Band gap: calculated and measured

### Sr2YTaO6 (P21/c)
| source | value | notes |
|---|---|---|
| expt. | 4.7 eV | optical gap, at room temperature, from the onset of optical absorption |
| hybrid DFT (HSE06) | 5.50 eV | calculated |
| an optimally tuned hybrid with spin-orbit coupling | 6.27 eV | calculated |
| DFT (LDA) | 3.77 eV | calculated |
| GW (G0W0@r2SCAN) | 6.15 eV | calculated |
| PBE0 | 6.26 eV | calculated |
| DFT (r2SCAN) | 4.43 eV | calculated |
| revPBE+D3 | 3.97 eV | calculated |
| DFT-PBEsol | 3.90 eV | calculated |

### Ho (P63/mmc)
| source | value | notes |
|---|---|---|
| expt. | 0 eV | a metal, no gap |
| DFT-PBE | 0.00 eV | calculated |
| DFT-PBEsol | 0.00 eV | calculated |
| MS2 | 0.00 eV | calculated |

### NiAs-type CrTe (P63/mmc)
| source | value | notes |
|---|---|---|
| expt. | 0 eV | B8_1 (NiAs type), metallic, no gap |
| LAK | 0.00 eV | calculated |
| hybrid DFT (HSE06) | 0.00 eV | calculated |
| BEEF-vdW | 0.00 eV | calculated |
| DFT (LDA) | 0.00 eV | calculated |
| DFT-PBEsol | 0.00 eV | calculated |
| MS0 | 0.00 eV | calculated |
| DFT-PBE | 0.00 eV | calculated |
| DFT (r2SCAN) | 0.00 eV | calculated |

### arsenopyrite (FeAsS)
| source | value | notes |
|---|---|---|
| expt. | 0.78 eV | - |
| DFT-PBE | 0.80 eV | calculated |
| DFT (LDA) | 0.80 eV | calculated |
| DFT-PBEsol | 0.79 eV | calculated |
| G0W0 with spin-orbit coupling | 0.89 eV | calculated |
| DFT (r2SCAN) | 0.83 eV | calculated |
| GW (G0W0@r2SCAN) | 0.88 eV | calculated |
| hybrid DFT (HSE06) | 1.31 eV | calculated |
| GW (G0W0@PBE) | 0.98 eV | calculated |

### Chevrel-phase SnMo6S8
| source | value | notes |
|---|---|---|
| expt. | 0 eV | Chevrel phase, rhombohedral, a metal, no gap |
| DFT-PBE | 0.00 eV | calculated |
| DFT (LDA) | 0.00 eV | calculated |
| revTPSS | 0.00 eV | calculated |
| DFT (r2SCAN) | 0.00 eV | calculated |
| DFT-PBEsol | 0.00 eV | calculated |
| hybrid DFT (HSE06) | 0.00 eV | calculated |
| MS2 | 0.00 eV | calculated |
| GFN1-xTB (tight binding) | 0.00 eV | calculated |

### ThOTe (P4/nmm)
| source | value | notes |
|---|---|---|
| expt. | 1.45 eV | optical gap, at an unstated temperature, by optical absorption, on a single crystal |
| DFT (LDA) | 0.00 eV | calculated |
| PBE0 | 1.32 eV | calculated |
| MS2 | 0.16 eV | calculated |
| DFT (r2SCAN) | 1.10 eV | calculated |
| hybrid DFT (HSE06) | 0.89 eV | calculated |
| GW (G0W0@HSE06) | 2.09 eV | calculated |
| DFT-PBE | 0.27 eV | calculated |
| DFT-PBEsol | 0.00 eV | calculated |

### CePd2Ga (Pnma)
| source | value | notes |
|---|---|---|
| expt. | 0 eV | YPd2Si type, a metal, no gap |
| DFT (r2SCAN) | 0.00 eV | calculated |

### BaSi2 (Pnma)
| source | value | notes |
|---|---|---|
| expt. | 1.3 eV | orthorhombic BaSi2 type, 300 K, indirect |
| expt. | 1.24 eV | diffuse reflectance |
| HSE06@PBE | 1.16 eV | calculated |
| DFT (r2SCAN) | 0.87 eV | calculated |
| DFT (LDA) | 0.62 eV | calculated |
| DFT-PBEsol | 0.63 eV | calculated |
| optB88-vdW | 0.69 eV | calculated |

### Th3As4 (I-43d)
| source | value | notes |
|---|---|---|
| expt. | 0.39 eV | experimental value quoted from Schoenes et al. |
| expt. | 0.43 eV | experimental value quoted from the Gmelin handbook |
| hybrid DFT (HSE06) | 0.59 eV | calculated |
| DFT (r2SCAN) | 0.55 eV | calculated |
| r2SCAN+U | 0.55 eV | calculated |
| HSE06 with spin-orbit coupling | 0.45 eV | calculated |
| r2SCAN+rVV10 | 0.51 eV | calculated |

### half-Heusler ScPdSb (F-43m)
| source | value | notes |
|---|---|---|
| expt. | 0.23 eV | - |
| vdW-DF-cx+U | 0.28 eV | calculated |
| GW (G0W0@PBE) | 0.47 eV | calculated |
| mBJ | 0.30 eV | calculated |
| hybrid DFT (HSE06) | 0.47 eV | calculated |
| PBEsol+SOC | 0.23 eV | calculated |
| DFT-PBEsol | 0.29 eV | calculated |
| DFT (LDA) | 0.32 eV | calculated |
| GW (G0W0@PBEsol) | 0.45 eV | calculated |

### Ag2F (P-3m1)
| source | value | notes |
|---|---|---|
| expt. | 0 eV | hexagonal, a metal, no gap |
| DFT-PBEsol | 0.00 eV | calculated |
| MS2 | 0.00 eV | calculated |
| PW91 | 0.00 eV | calculated |
| r2SCAN+rVV10 | 0.00 eV | calculated |
| DFT (LDA) | 0.00 eV | calculated |
| DFT (r2SCAN) | 0.00 eV | calculated |
| PBE+SOC | 0.00 eV | calculated |
| PBE+D4 | 0.00 eV | calculated |

### Bi7O5F11 (C2)
| source | value | notes |
|---|---|---|
| expt. | 4.05 eV | UV-vis diffuse reflectance |
| vdW-DF-cx | 3.96 eV | calculated |
| DFT (LDA) | 3.91 eV | calculated |
| GLLB-SC, on the r2SCAN structure | 6.62 eV | calculated |
| DFT-PBEsol | 3.90 eV | calculated |
| GW (G0W0@r2SCAN) | 6.03 eV | calculated |
| hybrid DFT (HSE06) | 5.31 eV | calculated |
| r2SCANh | 5.31 eV | calculated |
| DFT (r2SCAN) | 4.53 eV | calculated |

### BaCu3InS4 (Ama2)
| source | value | notes |
|---|---|---|
| expt. | 2.02 eV | UV-vis diffuse reflectance |
| AM05 | 0.87 eV | calculated |
| DFT (r2SCAN) | 1.15 eV | calculated |
| vdW-DF2 | 0.82 eV | calculated |
| rSCAN | 1.14 eV | calculated |
| DFT-PBEsol | 0.82 eV | calculated |
| r2SCANh | 1.91 eV | calculated |
| hybrid DFT (HSE06) | 2.03 eV | calculated |

### 1T-TiTe2
| source | value | notes |
|---|---|---|
| expt. | 0 eV | metallic, no gap |
| hybrid DFT (HSE06) | 0.00 eV | calculated |
| mBJ, on the r2SCAN+rVV10 structure | 0.00 eV | calculated |
| GW (G0W0@PBEsol) | 0.00 eV | calculated |
| DFT-PBE | 0.00 eV | calculated |
| DFT (r2SCAN) | 0.00 eV | calculated |
| DFT-PBEsol | 0.00 eV | calculated |
| MS2 | 0.00 eV | calculated |
| OFR2 | 0.00 eV | calculated |

### Eu2ZnGe2OS6 (P-421m)
| source | value | notes |
|---|---|---|
| expt. | 2.35 eV | powder, diffuse reflectance |
| DFT (r2SCAN) | 0.00 eV | calculated |
| HSE06, on the r2SCAN structure | 1.86 eV | calculated |
| PBE0 | 2.69 eV | calculated |
| hybrid DFT (HSE06) | 1.96 eV | calculated |
| vdW-DF3-opt2 | 0.00 eV | calculated |
| B3LYP, on the r2SCAN structure | 1.94 eV | calculated |
| DFT (LDA) | 0.00 eV | calculated |
| DFT-PBE | 0.00 eV | calculated |

### Sn(IO3)4 (P-1)
| source | value | notes |
|---|---|---|
| expt. | 3.96 eV | - |
| r2SCAN+rVV10 | 3.33 eV | calculated |
| hybrid DFT (HSE06) | 4.21 eV | calculated |